Task: estimate the Boltzmann equation in the hybrid HSE06 result for O3-NaScO2 (R-3m) (temperature: 300).
Answer: orientation-averaged phonon thermal conductivity at 300 K calculated with the HSE06 hybrid functional 12.2 W/(m K), κL along the lowest-κ direction at 300 K (HSE06, BTE) 6.58 W/(m K), anisotropy factor κ_lat(max)/κ_lat(min) at T = 300 K from the BTE with the HSE06 hybrid functional 2.29, HSE06-BTE average phonon linewidth normalized by frequency at 300 K 1.71 % and relative weight of the Wigner coherence term in κ_lat at 300 K (BTE with the HSE06 hybrid functional) 1.86 %

In experiments on ScNiSb (F-43m), the thermal conductivity is 8.1 W/(m K) (295 K, measured total).
Task: estimate the Boltzmann equation in the hybrid HSE06 result for half-Heusler ScNiSb (F-43m) (temperature: 300).
Answer: orientation-averaged phonon thermal conductivity at 300 K calculated with the HSE06 hybrid functional 14.4 W/(m K), κL along the lowest-κ direction at 300 K (HSE06, BTE) 14.43 W/(m K), anisotropy factor κ_lat(max)/κ_lat(min) at T = 300 K from the BTE with the HSE06 hybrid functional 1.00, HSE06-BTE average phonon linewidth normalized by frequency at 300 K 0.46 % and relative weight of the Wigner coherence term in κ_lat at 300 K (BTE with the HSE06 hybrid functional) 0.33 %

Q: What does Boltzmann equation in the hybrid HSE06 give for Sn3ScLiO8 (P6_3mc, #186) (temperature: 300)?
A: The orientation-averaged phonon thermal conductivity at 300 K calculated with the HSE06 hybrid functional is 12.2 W/(m K), the κL along the lowest-κ direction at 300 K (HSE06, BTE) is 9.29 W/(m K), the anisotropy factor κ_lat(max)/κ_lat(min) at T = 300 K from the BTE with the HSE06 hybrid functional is 1.47, the HSE06-BTE average phonon linewidth normalized by frequency at 300 K is 1.32 % and the relative weight of the Wigner coherence term in κ_lat at 300 K (BTE with the HSE06 hybrid functional) is 3.10 %.

Q: What does Boltzmann equation in the hybrid HSE06 give for K2CoV2O7 (P-421m) (temperature: 300) (remark: without scattering by spins)?
A: The orientation-averaged phonon thermal conductivity at 300 K calculated with the HSE06 hybrid functional is 1.03 W/(m K), the κL along the lowest-κ direction at 300 K (HSE06, BTE) is 0.60 W/(m K) and the anisotropy factor κ_lat(max)/κ_lat(min) at T = 300 K from the BTE with the HSE06 hybrid functional is 2.09.

Q: What does Boltzmann equation in the hybrid HSE06 give for Cs4CdBi2 (R-3m) (temperature: 300)?
A: The orientation-averaged phonon thermal conductivity at 300 K calculated with the HSE06 hybrid functional is 0.38 W/(m K), the κL along the lowest-κ direction at 300 K (HSE06, BTE) is 0.29 W/(m K), the anisotropy factor κ_lat(max)/κ_lat(min) at T = 300 K from the BTE with the HSE06 hybrid functional is 1.44, the HSE06-BTE average phonon linewidth normalized by frequency at 300 K is 4.89 % and the relative weight of the Wigner coherence term in κ_lat at 300 K (BTE with the HSE06 hybrid functional) is 13.06 %.